DFT results

* Na₂MnGe₂Se₆ (No. 140): HSE06 computed Eg 2.3 eV; vs measured: optical gap = 1.93 eV (an indirect gap, at an unstated temperature, by UV-vis-NIR spectroscopy)
* Fe₂Co₅Ni (No. 139), -2% uniaxial strain along [001]: LDA strain energy per atom 1.974 meV/atom, axial stress under uniaxial loading (tensile positive) -3.147 GPa